Simulation summary

Within PBEsol on HSE06 bands with spin–orbit coupling, zinc-blende ZnS (F-43m) (+0.75% uniaxial strain along [111]) is found to have a mean mobility of electrons over crystal directions at 300 K of 455.4 cm²/Vs, a μ$_e$ along the stress axis at 300 K of 465.0 cm²/Vs, a μ$_n$ (⊥ stress, avg., 300 K) of 450.6 cm²/Vs, a hole mobility μ$_h$ at 300 K (averaged over directions) of 49.16 cm²/Vs, a μ$_h$ along the stress axis at 300 K of 31.05 cm²/Vs and an average μ$_h$ normal to the stress axis at 300 K of 58.21 cm²/Vs. Experimentally, unstrained ZnS (cubic, F-43m) has an electron mobility of 165 cm²/(V s) (300 K). Experimentally, unstrained ZnS (β, zincblende, F-43m) has a hole mobility of 10 cm²/(V s).

Within PBEsol+DMFT at 600 K with a fixed double counting, paramagnetic, cubic CaCu$_3$V$_4$O$_{12}$ (Im$\bar{3}$) (double counting: fixed, kelvin: 600) is found to have an E$_g$ (DMFT, paramagnetic) of 0.0 eV, an effective mass enhancement from dynamical mean-field theory of 1.8, a Sommerfeld constant per formula unit calculated within DMFT of 34.7 mJ/(mol K²), a largest dynamically screened local magnetic moment along a single axis in the paramagnetic phase (DMFT) of 0.4 μB and a largest equal-time local moment along one axis in DMFT of 1.61 μB.

Within PBE, monoclinic TlBiO$_2$ (C2/c) is found to have a ρ of 7.51 g/cc, a decomposition energy (negative if stable) of -2 meV per atom and a cohesive energy (E$_{coh}$) of 3.65 eV/atom.

Within r2SCAN, tetragonal Cs$_2$HgO$_2$ (I4/mmm) is found to have a mean nearest-neighbour (NN) spacing of 2.358 Å, a lattice parameter a of 4.426 Å, a lattice constant c of 14.60 Å and a mean bond length between the Cs site and its 5 nearest neighbours of 3.109 Å. When Cs2HgO2 (I4/mmm) is measured, a = 4.35, c = 14.51 Å (diffraction).

rutile-type ZrO$_2$ (P4$_2$/mnm) ((001)-plane biaxial strain: +1%) was studied in PBEsol, where its lowest zone-center optical phonon frequency (negative if imaginary) equals 121.4 cm^-1, its average ε$_∞$ equals 5.133, its static refractive index n(0) averaged over directions equals 2.266 and its birefringence (n$_e$ − n$_o$) equals 0.144. Experiment gives unstrained ZrO2 (baddeleyite, P21/c) a size of the birefringence of 0.07 (greatest minus least index). Experiment gives unstrained ZrO2 (phase not stated) an electronic permittivity of 4.8 (from refractive index squared) and a refractive index of 2.19 (average index).

Within r2SCAN, cubic K$_2$IrH$_6$ (Fm$\bar{3}$m) (remark: the magnetic order is undecided) is found to have a magnetic moment of 0.11 μB per atom.

Na4CuO4 (P-1) was studied in r2SCAN, where its volume equals 13.4 Å³/atom.

Within HSEsol, trigonal LiSbSe$_2$ (P$\bar{3}$m1) is found to have a volume of 22.5 Å³/atom.